Within r²SCAN, ScZrCu in C2/m is found to have an electrons per atom (filled shells, Sc 3d) of 1.9, a band centre from the Fermi level (filled shells, Sc 3d) of -1.27 eV, an electrons per atom (filled shells, Zr 4d) of 3.3, a band centre from the Fermi level (filled shells, Zr 4d) of -1.46 eV, an electrons per atom (filled shells, Cu 3d) of 9.7 and a band centre from the Fermi level (filled shells, Cu 3d) of -3.32 eV. CaTaAsO6 in P-31c, no. 163 was studied in r²SCAN, where its hole mass (in the ab plane) equals 5.9 m_e and its hole mass (along c) equals 6.7 m_e. K3ScBr6 in R-3, no. 148 was studied in HSE, where its calculated band gap equals 4.83 eV. Interstitial O in Lu(SeO3)F in P21/m, no. 11 was studied in r2SCAN with HSE06 band edges, where its transition level above valence band (-1/-2) equals 3.23 eV and its transition level below conduction band (-1/-2) equals 2.19 eV. Measurements on CaMoO4 (I41/a) find a quadrupole coupling of 2.94 MHz (for Mo, for ⁹⁵Mo). Within r²SCAN, CaMoO4 in I41/amd, no. 141 is found to have a quadrupole coupling size (Mo) of 2.87 MHz, a highest NQR line (Mo) of 0.862 MHz, a field gradient Vzz (O) of 1.84 ×10²¹ V/m², a field gradient's asymmetry (O) of 0.49, a quadrupole coupling size (O) of 1.14 MHz and a highest NQR line (O) of 0.328 MHz. Within r²SCAN, the (10-10) face of ErBiO3 in R3c, no. 161 is found to have a surface energy of 1.00 J/m². Within r²SCAN, ZrPt7 in Fm-3m (-1.5% uniaxial strain along [111]) is found to have a density of states within about 0.2 eV of the Fermi level of 0.949 states/eV per atom, an energy relative to the unstrained cell of 2.750 meV/atom and a uniaxial stress, positive in tension of -3.844 GPa. Ra2FeWO6 in I4/mmm, no. 139 was studied in r2SCAN+U, where its net moment equals 0.00 μB per atom.